r2SCAN+rVV10 gives melt-quenched amorphous Zr0.5Pb0.25Ti0.25Ox (remark: a learned potential made the glass) a vibrational entropy at 300 K of 2.60 k_B per atom and a zero-point energy of 64.1 meV/atom.
Measurements on TiN (Fm-3m) find a linear thermal expansion coefficient of 9.35 10⁻⁶/K (δ, 293 to 1273 K), a bulk modulus of 288 GPa (rock salt (B1)) and a heat capacity of 37.07 J/(mol K) (rock-salt, 298 K). first-order quasi-harmonic phonons in HSE06 (with r2SCAN's k-mesh correction) gives TiN a mean linear thermal expansion at 300 K by HSE06 of 6.9 10⁻⁶/K, a mean linear thermal expansion from 300 to 1000 K by HSE06 of 8.5 10⁻⁶/K, a mean Grüneisen parameter at 300 K by HSE06 of 1.91, a thermal pressure coefficient at 300 K by HSE06 of 6.25 MPa/K, a Reuss bulk modulus at 300 K by HSE06 of 300.3 GPa and a heat capacity at constant pressure at 300 K by HSE06 of 37.4 J/(mol K).
PBEsol+DMFT predicts that BaMoWO6 (space group P-31m) has an electronic heat capacity coefficient γ of 26.523 mJ/(mol K²).
r2SCAN meta-GGA predicts that Heusler Cu2ZrAl has an energy above hull of 7 meV/atom, a cohesive energy of 4.66 eV/atom, a states at Fermi level of 0.30 per eV per atom, an unenhanced Sommerfeld coefficient of 2.80 mJ/(mol K²) and a density of 6.82 g/cm³.
r2SCAN meta-GGA predicts that Bi-alloyed Au7Ga2 (Bi site fraction 3/6 on the Ga sublattice) (remark: it fails the test of stability) has a volume change on forming from the elements of -1.76 %, a heat of formation of 0.0150 eV/atom and an energy above competing phases of 0.063 eV/atom.
PET-OMAD-S (machine-learned potential) predicts that ScInN2 (space group P2/m, #10) has a lowest optical phonon at the zone centre (negative if imaginary) of 111.2 cm⁻¹, a mean linear thermal expansion coefficient at 300 K of 10.78 10⁻⁶/K, a mean Grüneisen parameter at 300 K of 2.062, a heat capacity at constant pressure at 300 K of 82.84 J/(mol K) and an entropy at 298.15 K of 82.84 J/(mol K).
r2SCAN meta-GGA gives Sc2InSn (space group P4/mmm) an energy above hull of 61 meV/atom, a cohesive energy of 4.01 eV/atom, a states at Fermi level of 0.59 per eV per atom, an unenhanced Sommerfeld coefficient of 5.56 mJ/(mol K²), a density of 6.00 g/cm³ and a formation energy with spin-orbit coupling of -0.582 eV/atom.
r2SCAN meta-GGA predicts that Ca2PdZn7 (space group P-4m2, #115) has an energy above hull of 48 meV/atom, a cohesive energy of 2.18 eV/atom, a states at Fermi level of 0.38 per eV per atom, an unenhanced Sommerfeld coefficient of 9.0 mJ/(mol K²) and a density of 5.80 g/cm³.
r2SCAN meta-GGA gives La8RuAu2 (space group C2/m, #12) an energy above hull of 53 meV/atom, a cohesive energy of 4.46 eV/atom, a states at Fermi level of 0.97 per eV per atom, an unenhanced Sommerfeld coefficient of 25.1 mJ/(mol K²), a density of 7.77 g/cm³ and a formation energy with spin-orbit coupling of -0.414 eV/atom.
r2SCAN meta-GGA gives Li5Sn2 (space group R-3m, #166) a vibrational entropy (50 K) of 22.4 J/(mol K), a vibrational entropy (100 K) of 63.0 J/(mol K), a vibrational entropy (200 K) of 139.3 J/(mol K), a vibrational entropy (298 K) of 198.1 J/(mol K), a vibrational entropy (600 K) of 312.2 J/(mol K) and a vibrational entropy (1000 K) of 399.7 J/(mol K).
r2SCAN meta-GGA predicts that HfTiN2 (space group P4/mmm, #123) has a vibrational entropy (50 K) of 4.0 J/(mol K), a vibrational entropy (100 K) of 18.8 J/(mol K), a vibrational entropy (200 K) of 51.6 J/(mol K), a vibrational entropy (298 K) of 79.6 J/(mol K), a vibrational entropy (600 K) of 140.0 J/(mol K) and a vibrational entropy (1000 K) of 188.8 J/(mol K).
Measurements on LaNiSn (Pnma) find a Sommerfeld coefficient of 11.4 mJ/(mol K²) (at low temperatures, from the heat capacity). PBEsol+DMFT gives LaNiSn (space group P63/mmc, #194) an electronic heat capacity coefficient γ of 9.063 mJ/(mol K²).
PBEsol+DMFT gives Nb2GaC MAX phase (space group P63/mmc, #194) an electronic heat capacity coefficient γ of 4.584 mJ/(mol K²).
r2SCAN meta-GGA gives NiCu4Au (space group C2/m, #12) an energy above hull of 40 meV/atom, a cohesive energy of 3.93 eV/atom, a states at Fermi level of 0.39 per eV per atom, an unenhanced Sommerfeld coefficient of 5.52 mJ/(mol K²), a density of 11.45 g/cm³ and a formation energy with spin-orbit coupling of 0.002 eV/atom.
r2SCAN+rVV10 gives Tl(NH3)2Cl (space group C2/c) an isochoric heat capacity (50 K) of 51 J/(mol K), an isochoric heat capacity (100 K) of 85 J/(mol K), an isochoric heat capacity (200 K) of 119 J/(mol K), an isochoric heat capacity (298 K) of 136 J/(mol K), an isochoric heat capacity (600 K) of 166 J/(mol K) and an isochoric heat capacity (1000 K) of 191 J/(mol K).
PBEsol+DMFT gives TiPtCuIn (space group F-43m, #216) an electronic heat capacity coefficient γ of 5.020 mJ/(mol K²).
r2SCAN meta-GGA predicts that Ba3Mg4Au4 (space group I-43m, #217) has an energy above hull of 47 meV/atom, a cohesive energy of 2.99 eV/atom, a states at Fermi level of 0.63 per eV per atom, an unenhanced Sommerfeld coefficient of 16.3 mJ/(mol K²), a density of 6.93 g/cm³ and a formation energy with spin-orbit coupling of -0.584 eV/atom.
r2SCAN meta-GGA predicts that ScZr3Sb2 (space group I4mm, #107) has an isochoric heat capacity (50 K) of 45.6 J/(mol K), an isochoric heat capacity (100 K) of 101.4 J/(mol K), an isochoric heat capacity (200 K) of 134.4 J/(mol K), an isochoric heat capacity (298 K) of 142.2 J/(mol K), an isochoric heat capacity (600 K) of 147.6 J/(mol K) and an isochoric heat capacity (1000 K) of 148.8 J/(mol K).
PBEsol+DMFT gives V2Pd5Pt (space group I4/mmm, #139) an electronic heat capacity coefficient γ of 119.44 mJ/(mol K²).
r2SCAN meta-GGA predicts that La5CoGe2 (space group Pnma, #62) has an energy above hull of 0.0 meV/atom, a cohesive energy of 4.62 eV/atom, a states at Fermi level of 0.40 per eV per atom, an unenhanced Sommerfeld coefficient of 7.52 mJ/(mol K²) and a density of 6.56 g/cm³.
r2SCAN+rVV10 predicts that TaMoSe2S2 (space group P-6m2, #187) has an energy above hull of 0.0 meV/atom, a cohesive energy of 5.30 eV/atom, a states at Fermi level of 0.38 per eV per atom, an unenhanced Sommerfeld coefficient of 5.40 mJ/(mol K²), a density of 6.87 g/cm³ and a formation energy with spin-orbit coupling of -0.980 eV/atom.
r2SCAN meta-GGA gives BaAg2S2 (space group I4/mmm) a lowest optical phonon at the zone centre (negative if imaginary) of 39.23 cm⁻¹, a thermal expansion coefficient across the c axis at 300 K of 26.87 10⁻⁶/K, a mean Grüneisen parameter at 300 K of 2.490, a heat capacity at constant pressure at 300 K of 126.70 J/(mol K) and an entropy at 298.15 K of 218.95 J/(mol K).
r2SCAN meta-GGA predicts that TiTa2Ir (space group P42/mmc, #131) has an energy above hull of 1 meV/atom, a cohesive energy of 7.51 eV/atom, a states at Fermi level of 0.56 per eV per atom, an unenhanced Sommerfeld coefficient of 5.32 mJ/(mol K²), a density of 15.09 g/cm³ and a formation energy with spin-orbit coupling of -0.597 eV/atom.
PBEsol+DMFT gives HfNi8 (space group I4/mmm, #139) an electronic heat capacity coefficient γ of 65.367 mJ/(mol K²).